[experimental] LiInS2 (Pna21, 16 atoms per cell, diffraction): cell volume = 358.9 Å³